DFT results

PBEsol gives Hf<sub>2</sub>CSn MAX phase (P6<sub>3</sub>/mmc) a resistivity from phonons at 300 K (in the basal plane) of 12.65 μΩ cm, a resistivity from phonons at 300 K (along c) of 24.78 μΩ cm, an electron-phonon coupling constant λ of 0.397 and an electrons' mean free path at 300 K of 10.19 nm.
PBE predicts that a sheet of TiVO4 (+1.6% biaxial strain in its plane) has a magnetic moment of 0.17 μB per atom.
optB86b-vdW predicts that Na4 Pd1 S1 Se2 (C2/m) has a magnetic moment of 0.00 μB per atom.
r2SCAN predicts that bismuth(V) fluoride (BiF<sub>5</sub>) (I4/m) has an energy to give off F2 of 1.20 eV per molecule and a mass that the first step gives off as F2 of 12.5 %.
PBEsol predicts that Ag1 Al1 Cu1 Nb1 (P4mm) has a formation energy of -0.12 eV per atom.
r2SCAN gives ZrPdAg (I4mm) a density of 9.40 g/cm³, an energy above competing phases of -8 meV/atom, a cohesive energy of 4.68 eV/atom and a states at Fermi level of 0.43 per eV per atom.
r2SCAN predicts that D019 YMg<sub>3</sub> has a density of 2.68 g/cm³, an energy above competing phases of 9 meV/atom, a cohesive energy of 2.40 eV/atom and a states at Fermi level of 0.76 per eV per atom.
r2SCAN predicts that ScTiPt2In (P42/mnm) has a density of 11.05 g/cm³, an energy above competing phases of 16 meV/atom, a cohesive energy of 5.50 eV/atom and a states at Fermi level of 0.60 per eV per atom.
LDA gives ordered Cs<sub>0.5</sub>K<sub>0.5</sub>H (P4/mmm) an electron effective mass of 0.49 electron masses.
Experimentally, Li1 O2 Y1 (P21/c) has a volume of 12.87 Å³/atom (diffraction). HSE06 predicts that Li1 O2 Y1 (R-3m) has a volume of 12.2 Å³ per atom.
PBE gives defect chalcopyrite HgAl<sub>2</sub>Te<sub>4</sub> a formation energy of -0.39 eV per atom.
r2SCAN+U predicts that CrTaF7 (C2/c) has a density of 3.95 g/cm³ and an energy above competing phases of 2 meV/atom.
r2SCAN predicts that Mn4Ni3Pd (Im-3m) (at 12 GPa) has a density of states within about 0.4 eV of the Fermi level of 0.542 states/eV per atom, a spin polarisation near the Fermi level of 1.45 % and a largest spin moment on one atom of 3.653 μB.
r2SCAN, for the best-conducting or the mean polarisation gives NaNb2Te4 (P3m1) an energy of the lowest plasmon for the best-conducting or the mean polarisation of 0.60 eV.
r2SCAN+rVV10 gives Be1 O3 Th1 (P2<sub>1</sub>) (remark: without LO-TO splitting) a highest zone-center phonon of 1029 cm⁻¹.
r2SCAN+rVV10 predicts that Cl3 Ni1 Tl1 (R-3m) has a bulk modulus of 35 GPa.